Calculated properties

Crystal; Space group; Case; Method; Result; expt.
hexagonal GaInO3; No. 194; -; DFT-PBEsol; "wavenumber of the lowest-lying optical phonon at the Brillouin zone centre (negative if imaginary) 82.20 cm⁻¹; average lattice thermal conductivity at room temperature 21.83 W m⁻¹ K⁻¹; c-axis component of the lattice thermal conductivity tensor at room temperature 20.21 W m⁻¹ K⁻¹; κl,avg (300 K, no isotope scattering) 21.93 W m⁻¹ K⁻¹"; -
GaAlNP; P3m1; -; DFT (r2SCAN); wavenumber of the lowest-lying optical phonon at the Brillouin zone centre (negative if imaginary) 118.1 cm⁻¹; -
CsBi; P4/mmm; -; DFT-PBEsol; wavenumber of the lowest-lying optical phonon at the Brillouin zone centre (negative if imaginary) 58.46 cm⁻¹; -
PS4Y; No. 82; -; DFT (r2SCAN); wavenumber of the lowest-lying optical phonon at the Brillouin zone centre (negative if imaginary) 63.29 cm⁻¹; -
MoNb; No. 67; -; MACE-MPA-0 (machine-learned potential); wavenumber of the lowest-lying optical phonon at the Brillouin zone centre (negative if imaginary) 96.54 cm⁻¹; -
WMoSe4; P-6m2; -2.25% uniaxial strain along [0001]; optB88-vdW; wavenumber of the lowest-lying optical phonon at the Brillouin zone centre (negative if imaginary) 24.54 cm⁻¹; -
HgPSe2; No. 166; -; PET-OMat-S (machine-learned potential); wavenumber of the lowest-lying optical phonon at the Brillouin zone centre (negative if imaginary) 42.45 cm⁻¹; -
AlB2-type LuB2; P6/mmm; -; DFT (r2SCAN); wavenumber of the lowest-lying optical phonon at the Brillouin zone centre (negative if imaginary) 344.6 cm⁻¹; -
BIn3P4; No. 6; -; PET-OMat-S (machine-learned potential); wavenumber of the lowest-lying optical phonon at the Brillouin zone centre (negative if imaginary) 41.01 cm⁻¹; -
Mo2W; No. 139; -; EAM (force field); wavenumber of the lowest-lying optical phonon at the Brillouin zone centre (negative if imaginary) 163.0 cm⁻¹; -
FeSi-type RuSi; -; -; DFT-PBE; wavenumber of the lowest-lying optical phonon at the Brillouin zone centre (negative if imaginary) 158.9 cm⁻¹; -
cubic CeO2; -; -0.75% (001) biaxial strain; DFT-PBEsol; wavenumber of the lowest-lying optical phonon at the Brillouin zone centre (negative if imaginary) 287.9 cm⁻¹; -
SSeZn2; No. 156; under biaxial strain of +1.5% in the (0001) plane, other dimensions fixed; DFT (LDA); "wavenumber of the lowest-lying optical phonon at the Brillouin zone centre (negative if imaginary) 63.60 cm⁻¹; relative permittivity εr (electronic contribution, averaged over directions) 6.690; orientationally averaged refractive index in the long-wavelength limit 2.587"; -
AgCuGe2; No. 164; -; PET-OMat-S (machine-learned potential); wavenumber of the lowest-lying optical phonon at the Brillouin zone centre (negative if imaginary) 63.83 cm⁻¹; -
RuCoSi2; P4/mmm; -; PET-OMat-S (machine-learned potential); wavenumber of the lowest-lying optical phonon at the Brillouin zone centre (negative if imaginary) 120.2 cm⁻¹; -
Ag2AlGaSe4; No. 82; -; DFT-PBEsol; wavenumber of the lowest-lying optical phonon at the Brillouin zone centre (negative if imaginary) 26.06 cm⁻¹; -
NbWMo2; Cmmm; -; DFT-PBEsol; "wavenumber of the lowest-lying optical phonon at the Brillouin zone centre (negative if imaginary) 97.62 cm⁻¹; electron-phonon coupling strength λ 0.255; electron mean free path (EMFP) at room temperature 19.05 nm"; -
GaTe; -; 2D sheet, biaxial in-plane strain ε = +2.4%; DFT-PBE; wavenumber of the lowest-lying optical phonon at the Brillouin zone centre (negative if imaginary) 43.07 cm⁻¹; -
Al2C2TiW3; No. 156; -; DFT (r2SCAN); wavenumber of the lowest-lying optical phonon at the Brillouin zone centre (negative if imaginary) 65.66 cm⁻¹; -
magnesite (CMgO3); -; -; DFT-PBEsol; "wavenumber of the lowest-lying optical phonon at the Brillouin zone centre (negative if imaginary) 213.2 cm⁻¹; average lattice thermal conductivity at room temperature 16.01 W m⁻¹ K⁻¹; lattice thermal conductivity perpendicular to the c axis at room temperature 16.03 W m⁻¹ K⁻¹; c-axis component of the lattice thermal conductivity tensor at room temperature 15.99 W m⁻¹ K⁻¹; κl,avg (300 K, no isotope scattering) 16.36 W m⁻¹ K⁻¹"; thermal conductivity 7.95 W/(m K) (polycrystal, 99% dense, 308 K, measured on a machined disk), thermal conductivity 5.83 W/(m K) (magnesite, polycrystal, 298 K), thermal conductivity 5.83 W/(m K) (magnesite)
CN2NbTi2; No. 139; -; DFT-PBEsol; "wavenumber of the lowest-lying optical phonon at the Brillouin zone centre (negative if imaginary) 208.5 cm⁻¹; 300 K lattice-scattering resistivity in the basal plane 14.58 μΩ cm; e-ph resistivity at room temperature (I ∥ c) 29.51 μΩ cm; electron-phonon coupling strength λ 0.581; electron mean free path (EMFP) at room temperature 5.036 nm"; -
AlCo2W; No. 123; -; DFT (r2SCAN); wavenumber of the lowest-lying optical phonon at the Brillouin zone centre (negative if imaginary) 154.9 cm⁻¹; -
CaAl2Se4; I-4; -; DFT-PBEsol; "wavenumber of the lowest-lying optical phonon at the Brillouin zone centre (negative if imaginary) 77.28 cm⁻¹; relative permittivity εr (electronic contribution, averaged over directions) 6.069; orientationally averaged refractive index in the long-wavelength limit 2.463; birefringence Δn (ne − no) -0.113"; -
Al3As2Sb; No. 119; -; PET-OMAD-S (machine-learned potential); wavenumber of the lowest-lying optical phonon at the Brillouin zone centre (negative if imaginary) 69.18 cm⁻¹; -